First-principles data

According to r2SCAN+rVV10, the calcium bismuth telluride Ca₃BiTe₄ [I4/mmm] has a Bi 6s PDOS per atom integrated over occupied states of 2.0, a mean energy of the filled bismuth 6s states measured from the Fermi level of -11.69 eV, a Bi 6p PDOS per atom integrated over occupied states of 2.9, a Te 5s PDOS per atom integrated over occupied states of 1.8, a mean energy of the filled tellurium 5s states measured from the Fermi level of -12.05 eV and a Te 5p PDOS per atom integrated over occupied states of 5.1.

According to r²SCAN, intermetallic Y₂Ir₂Cu [Immm] has a ħω_p,a of 3.9 eV, a plasma frequency along the b axis of 4.2 eV and a plasma energy along the c axis of 3.8 eV.

According to r²SCAN, intermetallic Pd₂ZnBi [P4/mmm] has an interband ε2 at 3 eV of 10 and an interband ε2 at 5 eV of 7.2.

According to PET-OMat-S (machine-learned potential), intermetallic Ti₅Al₃ [I4/mcm] has a GH of 40.17 GPa, a Young's modulus (Voigt–Reuss–Hill average) of 107.2 GPa, a second-order elastic constant C11 of 203.4 GPa, a second-order elastic constant C12 of 69.33 GPa, a second-order elastic constant C13 of 66.15 GPa and a second-order elastic constant C33 of 169.2 GPa.

According to r²SCAN, Ge1 S5 Sc5 [C2/m] has a Sc 3d PDOS at EF (states/eV/Sc atom) of 0.38, a Ge 4s PDOS at EF (states/eV/Ge atom) of 0.001, a Ge 4p PDOS at EF (states/eV/Ge atom) of 0.083 and a S 3p PDOS at EF (states/eV/S atom) of 0.033.

According to r2SCAN+rVV10, Al2 Cu1 O12 Se4 [P2₁/c] has a magnetization M of 0.00 μB per atom.

According to r2SCAN with HSE06 band edges, N on the O site in LiZn(CO₃)(OH) [Pmn2₁] (crystallographic site 2a located at 0, 0.15, 0.2) (remark: further charges may be stable) has a luminescence band width at 300 K for capture of an electron by the defect with charge 0 of 0.84 eV.

At the r2SCAN+U shifted to the HSE06 gap level, SrNiCo2F8 [P2/m] shows a long-wavelength limit of the optical refractive index n∞ of 1.52, a high-frequency relative permittivity of 2.30, a RI at 589 nm of 1.53, a birefringence in the long-wavelength limit of 0.028, an optical birefringence at 589 nm of 0.029 and a νd of 68.

At the DFT-LDA level, intermetallic Sc₂IrCu [Fm3̄m] (+2.4% (110) biaxial strain) shows a lowest zone-centre optic mode frequency (negative when imaginary) of 98.22 cm⁻¹.

At the r2SCAN+rVV10 level, the (001) surface of CsYTe4 [P4/nbm] (remark: may be polar) shows a surface energy γ of 0.63 J/m2.

At the r2SCAN+U level, the sodium gallium tungsten oxide NaGaW₂O₈ [P2/c] shows a mass density of 7.04 g/cc and a decomposition energy (negative if stable) of -11 meV/atom.

At the r2SCAN with HSE06 band edges level, interstitial Al in Al2 C3 N6 [R3̄c] (at the chemical potentials of the host's decomposition phases) shows a defect formation energy at the valence band maximum (q = +3) of -3.25 eV, a defect formation energy at the valence band maximum (q = +1) of 1.23 eV, a defect formation energy at the valence band maximum (q = 0) of 4.63 eV, a defect formation energy at the valence band maximum (q = -1) of 7.29 eV and a defect formation energy at the valence band maximum (q = -2) of 11.42 eV.

As measured, FeWO4 (P2/c) has a bulk modulus of 136 GPa (powder, high-pressure XRD to 20 GPa). At the r2SCAN+U level, ferberite (iron tungstate) shows a pressure derivative of the band gap of -25.3 meV/GPa, a computed volumetric deformation potential of the energy gap of 3.97 eV, a computed dE_g^dir/d ln V of 3.82 eV, a d(log moment)/d(log volume) of 0.08 and a bulk modulus of 157 GPa.

At the r2SCAN and HSE06 level, BaCu₂Ge₃O₉·H₂O [Cmcm] shows a frequency of the strongest IR mode of 3386 cm⁻¹, an IR intensity of the most intense mode of 2562 km/mol, a total intensity of the IR-active modes of 12693 km/mol and a largest ωLO among the polar modes of 3415 cm⁻¹.

According to r2SCAN+rVV10, the silver magnesium indium selenide AgMg₂InSe₄ [Cm] has an average phonon frequency of the Ag atoms of 74 cm⁻¹, an average phonon frequency of the Mg atoms of 246 cm⁻¹, an average phonon frequency of the In atoms of 120 cm⁻¹ and an average phonon frequency of the Se atoms of 140 cm⁻¹.

At the r²SCAN level, B6 O12 Te1 Zn4 [I4̄3m] shows a Te 5s PDOS per atom integrated over occupied states of 1.8, a mean energy of the filled tellurium 5s states measured from the valence band edge of -10.04 eV, a Te 5p PDOS per atom integrated over occupied states of 5.1 and a mean energy of the filled tellurium 5p states measured from the valence band edge of -0.98 eV.